Computed values

ordered BiSb0.5As1.5 in No. 59 was studied in r2SCAN+rVV10, where its 450 nm reflectance equals 90 %, its 550 nm reflectance equals 90 %, its 633 nm reflectance equals 89 % and its 650 nm reflectance equals 89 %.
barium digermanate (BaGe2O5) in No. 64 (at 300 kelvin) was studied in r²SCAN, where its median speed of heat-carrying phonons along the highest-κ direction equals 2.2 km/s and its median phonon lifetime (heat-carrying modes, κ_max direction) equals 8.2 ps.
Valence-band holes in HfGe2O6 in No. 15 was studied in HSE06 + spin-orbit coupling, where its S at carrier concentration 1e+18 cm⁻³ and T = 600 K equals 783 uV/K, its S at carrier concentration 1e+19 cm⁻³ and T = 600 K equals 585 uV/K, its S at carrier concentration 1e+20 cm⁻³ and T = 600 K equals 387 uV/K and its S at carrier concentration 1e+21 cm⁻³ and T = 600 K equals 194 uV/K.
Within the Boltzmann equation for a metal (r2SCAN, scaled by Ziman's formula, with PBEsol's spin-orbit correction), LaHfRh in No. 139 (spin-orbit: if heavy) is found to have an electrical resistivity due to phonon scattering at 77 K in the Ziman approximation, using r2SCAN with any correction for spin-orbit interaction of 10.92 μΩ cm.
Within r2SCAN+rVV10 with HSE06 band edges, a rhombohedral Ba2PCl (10-14)/cubic Ge (100) junction is found to have a valence band lineup (film measured from the substrate) of -0.753 eV and a conduction band lineup (film measured from the substrate) of 0.391 eV.
Within r2SCAN+rVV10, cubic TaN (100) grown on orthorhombic CaSc2O4 (001) (remark: this method failed a lab check: work of separation) is found to have an ideal work of separation (W_sep) of 2.05 J/m².
C14H6CuN7 in No. 20 was studied in r2SCAN+rVV10, where its nearest-neighbour bond length d(C–H) equals 1.09 Å, its nearest-neighbour bond length d(C–N) equals 1.15 Å, its C–C nearest-neighbor distance equals 1.39 Å and its nearest-neighbour bond length d(Cu–N) equals 1.91 Å.
CaLaRh2In4 in No. 38 was studied in r²SCAN, where its avg. Bader charge (Ca) equals 1.36 e, its avg. Bader charge (La) equals 1.39 e, its avg. Bader charge (Rh) equals -1.22 e and its avg. Bader charge (In) equals -0.08 e.
Within r2SCAN+U, BaNiIrO6 in No. 149 is found to have a shear modulus μ of 41.6 GPa, a Young modulus of 110 GPa, a Poisson's coefficient ν of 0.33, a volumetric mass density of 6.30 g/cm^3, an inverse volume compressibility of 103 GPa and an elastic anisotropy (universal index) of 0.93.
C54 titanium disilicide was studied in r²SCAN, where its thermal pressure coefficient along the a axis at 300 K equals 4.1 MPa/K, its thermal pressure coefficient along the b axis at 300 K equals 3.9 MPa/K and its compressive thermal stress along c per unit temperature rise in a fixed cell at 300 K equals 4.4 MPa/K.
In2Se3 in R3m was studied in r²SCAN, where its E_f equals -0.7 eV/atom. When it is measured, the formation enthalpy is -275.8 kJ/mol (recommended value from an assessment of experiments).
The (01-15) surface of Fe2Co2Ge in R-3m (ending in Fe2Co2Ge over Fe2Co2Ge) was studied in r²SCAN, where its mean tensile surface stress (τ11 + τ22)/2 equals 2.3 N/m.
YMg9Pd3 in C2/m was studied in r²SCAN, where its optical dielectric constant (real part, 633 nm) equals -12 and its imaginary dielectric function ε2(633 nm) equals 10.
Within HSE, Sr2ZnRuO5 in No. 36 is found to have a theoretical bandgap of 2.5 eV.
Within HSE, Ti3ReNi2 in No. 123 is found to have an atomic volume of 14 Å3/atom.
Within r²SCAN, the (001) surface plane of Sr8CeZr7O24 in No. 2 is found to have a specific surface energy of 1.1 J/m².
Within r²SCAN, Ti5Ta2Nb in Fmm2 is found to have an avg. Bader vol. (Ti) of 13.0 Å³, an avg. Bader vol. (Ta) of 25.9 Å³ and an avg. Bader vol. (Nb) of 23.0 Å³.
TaNbPt in Fmm2 was studied in r²SCAN, where its color coordinate L* equals 82, its a* equals -1, its CIELAB b* equals 3 and its CIELAB chroma C* equals 3.
ε-Cu15Si4 (100) grown on cubic BaS (100) was studied in r2SCAN+rVV10 (remark: this method failed a lab check: work of separation), where its ideal work of separation (W_sep) equals 0.98 J/m².
MnPdAs in No. 189 was studied in r²SCAN, where its bulk modulus B0 equals 119 GPa.
Within PET-MAD-S 1.6 (machine-learned potential), Pb4SSe2Te in No. 123 ((001) plane strained biaxially by -0.5%) is found to have a lowest ω_opt(Γ) (< 0 if imaginary) of -62.64 cm^-1.
Within HSE, KNaCuAs in No. 40 is found to have a volumetric mass density of 3.316 g/cm^3, a mean NN distance of 2.779 Å, a cell length a of 5.662 Å, a unit cell dimension b of 7.456 Å, a length of lattice vector c of 9.515 Å and a mean nearest-neighbour (NN) distance of sodium for a coordination number of 15 of 3.530 Å.
Within HSE, Tl2Si3O7 in No. 113 is found to have a theoretical direct gap Eg^dir of 4.32 eV.
V_Cs in Cs3LiTi7O16 in No. 1 (at (0, 0, 0) on Wyckoff site 1a, growth optimized to form this defect) was studied in r2SCAN with HSE06 band edges (remark: further charges may be stable), where its defect formation energy at mid-gap equals 0.24 eV.
lead titanate (PbTiO3) in No. 15 was studied in r²SCAN, where its E_f equals -2.5 eV/atom. Experimentally, PbTiO3 (distorted CaTiO3 type, P4mm) has a formation enthalpy of -286.5 kcal/mol (298 K).
SrZn3As3 in No. 176 was studied in r2SCAN+rVV10, where its unsigned quadrupole coupling constant (QCC) of Zn equals 14.3 MHz, its highest Zn NQR frequency equals 4.24 MHz, its principal component of the electric field gradient at the arsenic site equals 7.12 ×10²¹ V/m², its EFG asymmetry parameter η at the As site equals 0.11, its unsigned quadrupole coupling constant (QCC) of As equals 53.5 MHz and its highest As NQR frequency equals 26.8 MHz.
Mg2YRu2 in No. 139 was studied in r²SCAN, where its magnetic moment equals 0.4 μB per atom.
iron-cobalt-boron glass (45 at.% Fe, 25 at.% Co and 30 at.% B) was studied in r²SCAN (remark: a learned potential made the glass), where its harmonic cV at 500 K equals 0.535 J g⁻¹ K⁻¹ and its harmonic cV at 600 K equals 0.547 J g⁻¹ K⁻¹.
Sr2Ni in No. 12 was studied in r2SCAN+rVV10, where its volumetric mass density equals 3.54 g/cm^3.
sanbornite (barium disilicate) was studied in r2SCAN shifted to the HSE06 gap, where its photon energy hν at the 1 per micron onset of direct absorption equals 7.06 eV, its theoretical offset of the absorption onset above the band gap equals 0.48 eV, its photon energy hν at the 10 per micron onset of direct absorption equals 7.95 eV, its direct contribution to the absorption coefficient at 589 nm equals 0.00 per μm and its ideal solar conversion efficiency of a 0.5 micron thick PV cell without phonon-assisted absorption equals 0.0 %.
Within r2SCAN+SOC, ordered In0.625Al0.375As in No. 8 is found to have a theoretical smallest valence-to-conduction band gap at the same k-point of 0.751 eV.
Within HSE, NbAu2 in P6/mmm (+1% biaxial strain in the (0001) plane) (remark: doubtful) is found to have a mean magnitude of the group velocity on the Fermi surface of 8.490 10⁵ m/s.